First-principles data

compound; space group; case; method; result; experiment
Bi2Pt2O7 pyrochlore; -; -; PBEsol; volumetric mass density 10.89 g/cm³; -
GeS2; Ibam; -; HSE06; computed minimum direct band gap 3.13 eV; -
antifluorite Mg2Ge; -; -; r2SCAN; bulk modulus B0 56 GPa; bulk modulus 54.6 GPa (single crystal, from measured single-crystal elastic constants)
ThFe2Br; P-3m1; -; r2SCAN+rVV10; computed E_gap 0.00 eV; -
monoclinic ordered Rb0.5Li0.5BeCl3; C2/c, no. 15; -; PBE; "volumetric mass density 1.92 g/cm³; energy above the convex hull of competing phases 20 meV atom⁻¹; cohesive energy per atom 3.51 eV atom⁻¹"; -
monoclinic CaV2O6; C2/m, no. 12; -; r2SCAN, of the electrons alone; "n_max − n_min 0.241; refractive index (RI) 1.983"; -
monoclinic KCuRu2O6; C2/m, no. 12; -; r2SCAN+rVV10; "largest atom-resolved magnetic moment 0.61 Bohr magnetons; μ_0M_s 0.00 T; spin polarization ratio at the Fermi energy (absolute value) 0.0 %; energy advantage of parallel spin alignment over the best alternative arrangement -10 meV per magnetic atom"; -
NaHg2InO4; C2/m; -; r2SCAN+rVV10; total magnetic moment per atom 0.00 μB per atom; -
rhombohedral La2NSe(10-14) surface; R-3m, no. 166; -; r2SCAN; γ_surf 0.59 J/m^2; -
trigonal AlBNP; P3m1, no. 156; [1-100] axis strained uniaxially by -1.5%; PET-MAD-S 1.6+D3(BJ) (machine-learned potential); lowest ω_opt(Γ) (< 0 if imaginary) 196.4 cm-1; -
hexagonal SrNi2; P6/mmm, no. 191; element: Ni; r2SCAN, with a core hole; "average Ni 2p3/2 binding energy (core-hole method) 851.80 eV; largest Ni 2p3/2 core-level shift between any two sites 0.00 eV"; -
orthorhombic ordered Ga2Se0.5S2.5; Pmm2, no. 25; -; G₀W₀@r2SCAN, before the exciton; computed fundamental gap from G0W0 without electron–hole interaction 2.29 eV; -
anti-Ruddlesden–Popper Ca4As2O; I4/mmm; -; r2SCAN; V/N 22.6 Å3/atom; -
tetragonal BaU2O7; I4_1/amd, no. 141; -; r2SCAN+rVV10; bulk modulus B0 87 GPa; -
tetragonal Ca3Pd13Sb2; P4/mmm, no. 123; -; a learned potential, on a structure that the potential relaxed and DFT didn't; "equilibrium volume V0 from ML force field relaxation only (no DFT relaxation) 17.35 Å3/atom; energy of formation ΔEf from a machine-learned interatomic potential at the geometry optimized with that potential rather than DFT -0.543 eV atom⁻¹; machine-learned force field energy above the hull of competing phases (MLFF-optimised geometry, not optimised by DFT) 34 meV atom⁻¹"; -
trigonal Li2ZrN2; P-3m1, no. 164; +1.6% (0001) biaxial strain, out-of-plane dimension fixed; r2SCAN; electron effective mass 0.85 m₀; -